DFT results

r2SCAN run on tetragonal Ca₂MgNi₄P₃ (calcium magnesium nickel phosphide) (#115) finished: 3d-projected local density of states at the Fermi level per eV per calcium atom = 0.31, 3d-projected local density of states at the Fermi level per eV per nickel atom = 0.67, 3p-projected local density of states at the Fermi level per eV per phosphorus atom = 0.41
r²SCAN+U run on triclinic NiO₅Te₂ (#2) finished: average volume per atom = 14.1 A^3/atom; vs lab value: NiO5Te2 (Pnma): volume = 14.20 Å³/atom (diffraction)
rev-vdW-DF2 run on RuNiCu (I4mm) finished: ΔHf = 0.17 eV/atom
r²SCAN with spin–orbit coupling run on tetragonal Br₅Cs₃I₂Pb₂ (#139) finished: VB spin splitting = 0.00 meV, valence-band spin-splitting strength αv = 0.00 eV Å, conduction-band spin splitting = 0.00 meV, conduction band spin splitting parameter αc = 0.00 eV Å
r2SCAN run on CdZn2Te3 (Cc), -0.75% biaxial strain in the (001) plane (remark: without LO-TO splitting) finished: ω_max(Γ) = 183 1/cm
r²SCAN+U run on BaMnMoO6 (P312) (remark: has imaginary modes) finished: most imaginary phonon frequency = -14 1/cm, highest lattice vibrational frequency = 768 1/cm
r2SCAN run on Nb₃Ge/4H-SiC(0001) interface finished: interfacial energy = 1.75 J m⁻²
r²SCAN+SOC run on AgCuGa2Te3S (Cm) finished: average volume per atom = 26.5 A^3/atom
r²SCAN+rVV10 run on monoclinic NbV₂S₆ (niobium vanadium sulfide) (#12) finished: ΔHf = -1.08 eV/atom
r2SCAN run on alpha-GaLiO₂ (#166) finished: effective mass of electrons = 0.43 m0
HSE12s run on L12 Ir₃Ti (#221) finished: average volume per atom = 14.0 A^3/atom; vs lab value: volume = 14.21 Å³/atom (diffraction)
r2SCAN run on In2RuO6 (P-31m) finished: largest atomic magnetic moment = 1.13 μ_B, net magnetization = 0.22 T, magnitude of the spin polarisation P at the Fermi energy = 100 %, ferromagnetic stabilization energy relative to the lowest competing magnetic order = 16 meV per magnetic atom
r2SCAN run on hexagonal intermetallic SrRh₂Zn₃ (#191) finished: zz component of the Zn electric-field-gradient tensor in its principal axis system = 7.60 ×10²¹ V/m², electric field gradient asymmetry η at the zinc nucleus = 0.14, modulus of the zinc nuclear quadrupole coupling e²Qq/h = 22.4 MHz, highest zero-field quadrupole resonance frequency of the Zn nuclei = 6.70 MHz
MACE-MPA-0 (machine-learned potential) run on tetragonal Ca₂PdZn₄Si₃ (calcium palladium zinc silicide) (#115), Sr_Ca, substituted fraction x = 1/8 finished: substitutional energy = 0.04 eV
r²SCAN+rVV10 run on orthorhombic MnS₂ (manganese sulfide) (#31) finished: distance to the convex hull = 0.0 meV atom⁻¹, cohesive energy = 4.01 eV/atom, density ρ = 3.61 g/cm3; vs lab value: MnS2 (hauerite (pyrite type), Pa-3): density = 3.49 g/cm³ (natural mineral, specific gravity)
r2SCAN run on orthorhombic intermetallic Ti₃Ir (#71) finished: λ_dip (reflectance) = 400 nm, reflectance at the local minimum of the reflection spectrum = 47 %
r²SCAN+D3(BJ) run on tetragonal intermetallic Ca₄MgAg₃ (#123), Li_Ag (site 2 of 3), substituted fraction x = 1/12 finished: density of states within about 0.4 eV of the Fermi energy = 0.704 states/eV per atom
r2SCAN run on Cd3ZnTe3S (Pmm2), -2% uniaxial strain along [001] finished: lowest ω_opt(Γ) (< 0 if imaginary) = 31.86 1/cm
HSE06 run on Hf4PdCu (P4/mmm) (remark: doubtful: it includes the strain energy of another functional's geometry) finished: ΔHf = -0.35 eV/atom
r2SCAN run on orthorhombic RhIr₃ZnB₃ (rhodium iridium zinc boride) (#47) finished: Rh 4d orbital occupancy per atom = 8.3, band center ε_4d − EF of occupied Rh states = -3.39 eV, Ir 5d orbital occupancy per atom = 7.9, band center ε_5d − EF of occupied Ir states = -3.96 eV, Zn 3d orbital occupancy per atom = 10, band center ε_3d − EF of occupied Zn states = -7.52 eV
BLYP+D3 run on monoclinic Br₅Ca₄P (#12), Sb_P, substituted fraction x = 1/4 (remark: doubtful: it includes the strain energy of another functional's geometry) finished: substitutional energy = 1.01 eV
r²SCAN+U run on triclinic Cr₂GeO₁₁Ti₃ (#2) finished: largest atomic magnetic moment = 2.40 μ_B, net magnetization = 0.00 T, ferromagnetic stabilization energy relative to the lowest competing magnetic order = -10 meV per magnetic atom
r²SCAN+rVV10 run on NaTlAu2Te2 (P-3m1) finished: 6s-projected local density of states at the Fermi level per eV per thallium atom = 0.00, 6p-projected local density of states at the Fermi level per eV per thallium atom = 0.003, 5d-projected local density of states at the Fermi level per eV per gold atom = 0.024, 5s-projected local density of states at the Fermi level per eV per tellurium atom = 0.001, 5p-projected local density of states at the Fermi level per eV per tellurium atom = 0.062
HSE06 run on La₁₈.₁₈O₆₃.₆₄Si₁₈.₁₈ glass, Cᵢ, arithmetic mean over sites (remark: this method failed its lab check; a learned potential made the glass; often metastable) finished: (1+/0) CTL above the VBM = 3.45 eV, (1+/0) CTL below the CBM = 2.39 eV